| crystal | space group | system | method | remark | result | observed |
|---|---|---|---|---|---|---|
| InF3 | R-3c, no. 167 | - | r2SCAN meta-GGA | - | lattice vibrational free energy at 50 K 48 meV/atom; lattice vibrational free energy at 100 K 45 meV/atom; lattice vibrational free energy at 200 K 31 meV/atom; lattice vibrational free energy at 298 K 8 meV/atom; lattice vibrational free energy at 600 K -103 meV/atom; lattice vibrational free energy at 1000 K -307 meV/atom | - |
| PdAuNiSn | P3m1, no. 156 | - | DFT-LDA | - | V/N 17.2 Å³/atom | - |
| Mg5Bi | Cmmm, no. 65 | - | r2SCAN meta-GGA | - | plasma energy ħω_p 6.68 eV; RMS Fermi velocity 10.1 ×10⁵ m/s; ρ·λ 11.5 ×10⁻¹⁶ Ω m²; minimum plasma frequency 6.65 eV; largest principal value of ω_p 6.74 eV; product of bulk resistivity and mean free path (ρ_0λ) along the optimal axis 11.4 ×10⁻¹⁶ Ω m² | - |
| MgSiO3 | R3c | at 1.5 GPa | HSE06+BSE | - | E_b (lowest direct exciton) 0.574 eV; lowest bright exciton energy 7.115 eV; refractive index n at 589 nm with electron-hole interaction 1.813 | MgSiO3 (enstatite (orthorhombic)) at ambient pressure: refractive index = 1.65 (at 589 nm, single value) |
| CuGe12Si16P3 | P1, no. 1 | - | r2SCAN meta-GGA | - | distance to the convex hull 70 meV/atom; E_coh per atom 4.21 eV/atom; mass density 3.71 g/cm^3 | - |
| Ca2CuO3 | Immm, no. 71 | - | optB86b-vdW | - | v_L 7.01 km s⁻¹; shear wave velocity 3.97 km s⁻¹; Debye temperature T_D 557 K | Debye temperature = 521 K (single crystal, calorimetric, heat capacity) |
| Sc6Si2SbSe3 | C2/m, no. 12 | - | r2SCAN meta-GGA | - | elastic tensor component C11 164 GPa; elastic tensor component C12 34.8 GPa; elastic tensor component C13 34.8 GPa; elastic tensor component C22 140 GPa; elastic tensor component C23 59.6 GPa; elastic tensor component C33 141 GPa | - |
| CuFe2Rh3S8 | R3m | - | r²SCAN shifted to the HSE06 gap | - | zero-frequency electronic refractive index 4.08; high-frequency dielectric constant 16.6; refractive index at a wavelength of 589 nm 3.64; Δn (long-wavelength limit) 0.005; birefringence Δn at 589 nm 0.875; direct absorption edge (α = 1 μm⁻¹) 1.09 eV | - |
| In2BSbAs2 | Imm2 | +1% uniaxial strain along [100] | PET-MAD-S 1.6 (machine-learned potential) | - | V/N 24.7 Å³/atom | - |
| SrPdAgAs2 | P4/nmm | - | r2SCAN meta-GGA | - | shear modulus 30.7 GPa; E-modulus 81.9 GPa; Poisson's ratio (μ) 0.33; mass density 7.13 g/cm^3; bulk modulus 81.2 GPa; A_U 0.22 | - |
| CsBeAs | P-6m2 | - | PET-MAD-S 1.6 (machine-learned potential) | - | lowest optical phonon frequency at Γ (imaginary shown as negative) 70.67 cm-1 | - |
| beta-Tl4CrI6 | - | - | r²SCAN+U+rVV10 | - | m_h* along b 6.5 m_e; hole effective mass along the c axis 11 m_e; hole effective mass along [100] 23 m_e | - |
| BaLaMnSe4 | Cmcm, no. 63 | - | r²SCAN+rVV10 | - | DOS at the Fermi level 0.15 per eV per atom | - |
| NiSi | Pmmn | (010) surface, ending in half a plane of NiSi over NiSi | r2SCAN meta-GGA | - | E_surf 1.66 J m⁻² | - |
| L12 Ni3Fe | Pm-3m | -3% uniaxial strain along [110] | HSE06 hybrid DFT | without LO-TO splitting | maximum zone-center phonon frequency (no LO-TO splitting) 322 cm-1 | - |
| MgIn4Ga | C2/m | - | r2SCAN meta-GGA | - | main component V_zz of the EFG tensor at Mg -0.16 ×10²¹ V/m²; Mg-site field-gradient asymmetry parameter 0.16; absolute value of eQV_zz/h at the magnesium nucleus 0.782 MHz; highest-frequency Mg NQR line 0.233 MHz; main component V_zz of the EFG tensor at Ga -2.82 ×10²¹ V/m²; Ga-site field-gradient asymmetry parameter 0.06 | - |